Calculated properties

Crystal & Symmetry & Case & experiment & Theory & Remark & Result \\
\hline
hexagonal Al$_9$Ni$_2$Ba & P6/mmm & - & - & r2SCAN & - & phonon-limited resistivity at 300 K along the best direction in r2SCAN 19.78 μΩ cm; ratio of the highest to the lowest resistivity by direction in r2SCAN 1.5; phonon-limited resistivity at 77 K by Ziman's formula in r2SCAN 3.36 μΩ cm; rise of the phonon-limited resistivity with temperature at 300 K in r2SCAN 0.38 % per K; Drude lifetime of the electrons at 300 K 11.6 fs; plasma energy in r2SCAN 4.08 eV \\
MoIr3 & Pm-3m & - & MoIr3 (P63/mmc): volume 14.29 Å³/atom (diffraction) & r2SCAN & - & volume 14.4 Å³/atom \\
orthorhombic Ni$_2$CuBa$_2$O$_5$ & Cmmm & - & - & PBE+U & - & magnetic moment 0.00 μB/atom \\
NaRe2O6 & P4/mmm & - & - & PBEsol & - & magnetic moment 0.00 μB/atom \\
NaAlS2 & R-3m & - & - & r2SCAN & - & hole mass in the heaviest direction 12.9 mₑ; holes' distance to the next band at their edge 0.49 eV; least vertical distance from the electrons' band to the next, near its edge 1.88 eV; holes' least distance to the next band, among the states near their edge 0.00 eV; distance from the electrons' edge to the other spin's 0.00 eV; distance from the holes' edge to the other spin's 0.00 eV \\
hexagonal Rb$_2$Te (rubidium telluride) & P6$_3$/mmc & - & - & r2SCAN & - & formation energy -1.18 eV/atom \\
rhombohedral WTiLi$_2$O$_6$ & R3 & - & - & PBEsol, of the electrons alone, at long wavelengths & - & refractive index 2.405; birefringence 0.052 \\
wurtzite zinc(II) sulfide & P6$_3$mc & +1% [0001] uniaxial strain & - & PBEsol & - & mean transverse strain -0.238 % \\
double perovskite barium indium tantalate & - & - & - & PBEsol & without LO-TO splitting & highest zone-center phonon 816 cm-1 \\
rhombohedral RuAl$_2$LiO$_6$ & R3 & - & - & r2SCAN & - & largest atomic moment 1.56 μB; lead of parallel spins over the best other order -32.6 meV per magnetic atom \\
TiNbSn & P63/mmc & - & - & r2SCAN & - & volume 18.4 Å³/atom \\
triclinic Ti$_3$Fe$_4$NiO$_{12}$ & P1 & - & - & r2SCAN+U & - & density 4.95 g/cm³; energy above competing phases 25 meV/atom \\
orthorhombic Ca$_2$Fe$_2$O$_5$ (dicalcium ferrite) & Pmc2$_1$ & - & - & r2SCAN+U+rVV10 & - & lead of parallel spins over the best other order -227 meV per magnetic atom \\
wurtzite silicon carbide & - & (0001) plane strained biaxially by +1.6% & unstrained SiC (cubic, F-43m): smallest direct gap 6.0 eV (300 K) & GW (G0W0@PBEsol) & - & calculated smallest direct gap 4.755 eV \\
hexagonal GaN (gallium(III) nitride) & P6$_3$/mmc & - & GaN (wurtzite, P63mc): electron mass 0.2 m_e & PBE & - & electron effective mass 0.15 m_e \\
tetragonal OsTi$_2$ & I4/mmm & - & - & r2SCAN & - & calculated band gap 0.00 eV \\